First-principles data

r2SCAN meta-GGA gives Ga5P2As2Sb [R3m, #160] (remark: without LO-TO splitting) a highest optical phonon frequency at Γ of 371 cm⁻¹.
Experiment gives NiSi (Pnma) a highest zone-centre phonon of 398 cm⁻¹ (film, Raman scattering at room temperature). SevenNet-l3i5 (machine-learned potential) predicts that MnP-type NiSi [Pnma] (-1% uniaxial strain along [100]) (remark: without LO-TO splitting) has a highest optical phonon frequency at Γ of 358 cm⁻¹.
r2SCAN meta-GGA gives B3 titanium mononitride (remark: without LO-TO splitting) a highest optical phonon frequency at Γ of 562 cm⁻¹.
HISS gives VPt3 [Pm-3m] (-1.5% uniaxial strain along [001]) (remark: without LO-TO splitting) a highest optical phonon frequency at Γ of 221 cm⁻¹.
r2SCAN meta-GGA gives K3NbOHF7 [C2/c, #15] (remark: has imaginary modes; without LO-TO splitting) a highest optical phonon frequency at Γ of 1563 cm⁻¹.
HSE06+D3(BJ) predicts that Zr3S4Te2 [P3m1, #156] (remark: without LO-TO splitting) has a highest optical phonon frequency at Γ of 348 cm⁻¹.
r2SCAN meta-GGA predicts that ZnCuYP2 [P3m1, #156] (remark: without LO-TO splitting) has a highest optical phonon frequency at Γ of 339 cm⁻¹.
SevenNet-l3i5 (machine-learned potential) predicts that NbZr3Hf2N6 [P-62m, #189] (remark: without LO-TO splitting) has a highest optical phonon frequency at Γ of 729 cm⁻¹.
SevenNet-0 (machine-learned potential) predicts that Al4CuNiRu2 [I4mm, #107] (remark: without LO-TO splitting) has a highest optical phonon frequency at Γ of 333 cm⁻¹.
r2SCAN meta-GGA gives YScO4 [Cm] (-1% biaxial strain in the (010) plane) (remark: without LO-TO splitting) a highest optical phonon frequency at Γ of 919 cm⁻¹.
r²SCAN+U predicts that La2NiSnO6 [P21/c] (remark: without LO-TO splitting) has a highest optical phonon frequency at Γ of 649 cm⁻¹.
r2SCAN meta-GGA gives strontium tetraphosphate [P-1, #2] (remark: without LO-TO splitting) a highest optical phonon frequency at Γ of 1248 cm⁻¹.
MACE-MPA-0 (machine-learned potential) predicts that MoTaN [P4/nmm, #129] (remark: without LO-TO splitting) has a highest optical phonon frequency at Γ of 380 cm⁻¹.
r²SCAN+rVV10 predicts that HfSe2 [R-3m] (remark: without LO-TO splitting) has a highest optical phonon frequency at Γ of 221 cm⁻¹.
r²SCAN+rVV10 gives Ga4HgSb4Te [R3m, #160] (remark: without LO-TO splitting) a highest optical phonon frequency at Γ of 225 cm⁻¹.
MACE-MPA-0+D3(BJ) (machine-learned potential) predicts that C16H8Br2As2O2 [P2_1/c, #14] (remark: doubtful: the cells may differ in a second way, such as a distortion that only some of them made, so their differences needn't come from the stated change; without LO-TO splitting) has a highest optical phonon frequency at Γ of 3470 cm⁻¹.